Calculated properties

Formula  Symmetry  System  Theory  Remark  Theoretical energy band gap [eV]  experiment
Sb2O3(TeO3)  P21  -  r2SCAN  -  2.75  -
orthorhombic AlGaInAs3(010) slab  Imm2  10.4 Å thick film  r2SCAN  -  1.09  -
trigonal ScRbSiO4  P31c  -  DD-r2SCANH with spin-orbit coupling  -  7.97  -
rhombohedral ScLiS2  R-3m  -  GW (G0W0 from PBE)  -  2.88  -
FeTiS2  P-3m1  -  HSE06  -  0.00  -
hexagonal BN  P-6m2  -  PBE0@PBE  -  6.37  optical gap 6.04 eV (deep-UV cryogenic micro-photoluminescence of the exciton)
Sm2CdGe2  P4/mbm  -  r2SCAN  4f levels left out  0.00  -
orthorhombic SbAlPAs  Pmm2  P = 1 GPa  PBE  -  0.00  -
PdPtCl6  P-1  -  HSE06  -  1.25  -
C  -  isolated sheet  TPSS  -  0.00  -
CrOs2Be  Fm-3m  -  r2SCAN  -  0.00  -
Ta4SiTe4  P4/mcc  -  r2SCAN+rVV10  -  0.00  -
orthorhombic CaLiAs  Pnma  start: HSE06  GW (G0W0 from HSE06)  -  2.39  -
orthorhombic Pb2CuCs3Ge2  Pmmn  -  HSE06  -  0.95  -
hexagonal Ga2FeHf6  P-62m  treated as non-magnetic  r2SCAN  -  0.00  -
orthorhombic NaAs  P2_12_12_1  start: r²SCAN  GW (G0W0 from r2SCAN)  -  1.40  -
orthorhombic CdCa2P2  Cmc2_1  -  HSE06  -  1.98  optical gap 1.98 eV (at an unstated temperature, by optical measurements)
tetragonal NiCeBC  P4/nmm  -  r2SCAN  -  0.00  -
monoclinic CoRhO4H2  C2/m  -  HSE06  -  2.90  -
cubic Na2Se  Fm-3m  cell parameters taken from Na2S  HSE06  -  3.43  -
HgBO2  P-1  -  HSE06  -  3.25  -
tetragonal MgGeP2  P-4m2  -  G0W0 with spin-orbit coupling  -  1.26  MgGeP2 (sphalerite, F-43m): band gap 2.0 eV
rock-salt ZnO  Fm-3m  -  HSE06@PBE  -  2.59  ZnO (P63mc): band gap 3.44 eV (0 K, direct)
orthorhombic Pb3O4  Pbam  -  r2SCAN+rVV10  -  1.62  Pb3O4 (red lead, P42/mbc): band gap 2.14 eV